Simulation summary

DFT (LDA) run on h-BN-type ZnO (P63/mmc) finished: calculated bandgap energy = 1.1 eV [observed: ZnO (phase not stated): band gap 3.2 eV (near room temperature)]
DFT-r2SCAN run on GeIrTe (P21/c) finished: elastic constant C46 = -26.4 GPa
HSE06 with spin–orbit coupling run on strontium silver scandium selenide (SrAgScSe3) (#11) finished: intrinsic electrical conductivity in the most conductive direction divided by the relaxation time at 900 K = 0.0017 ×10¹⁸ per Ω m s, undoped σ/τ along the second-best conducting axis at 900 K = 0.00093 ×10¹⁸ per Ω m s, undoped electrical conductivity normalised by relaxation time τ (third principal axis, 900 K) = 0.00018 ×10¹⁸ per Ω m s
DFT-r2SCAN run on potassium zinc phosphide (K4ZnP2) (#166) finished: density = 1.97 g/cc, signed distance to the hull of all other phases (positive above) = -75 meV per atom, cohesion energy = 2.19 eV atom⁻¹
DFT (LDA) run on NbAg4 (I4/m) (remark: doubtful: it includes the strain energy of another functional's geometry) finished: ΔE_f = 0.3 eV atom⁻¹
DFT-r2SCAN run on CMgN2 (#166), at 300 K finished: C_V = 2.45 MJ/(m³ K)
r2SCAN+U run on normal spinel Fe2O4Zn finished: net magnetic moment μ = 0.0 Bohr magnetons per atom
DFT-HSE06 run on In5GaSb6 (C2) finished: calculated minimum vertical band gap = 0.301 eV, hole conductivity effective mass (directional harmonic mean) = 0.046 m_0
PBE+D3 run on C1b MnNiSb finished: net magnetic moment μ = 1.3 Bohr magnetons per atom [observed: saturation moment per atom 1.317 μB (half-Heusler, MgAgAs-type C1b, single crystal, 2 K, SQUID-VSM magnetometry)]
SevenNet-l3i5 (machine-learned potential) run on cadmium mercury zinc selenide (Cd2HgZn2Se5) (#160) finished: volume per atom = 28 Å^3/atom
PBEsol+DMFT run on CrAlF6 (R-3) finished: highest long-lived on-site d-electron moment in the paramagnetic (PM) phase = 2.944 Bohr magnetons, largest instantaneous d-electron local moment = 3.025 Bohr magnetons
r2SCAN+rVV10 run on Sb2As (C2/m) finished: Sb–As nearest-neighbor distance = 2.72 Å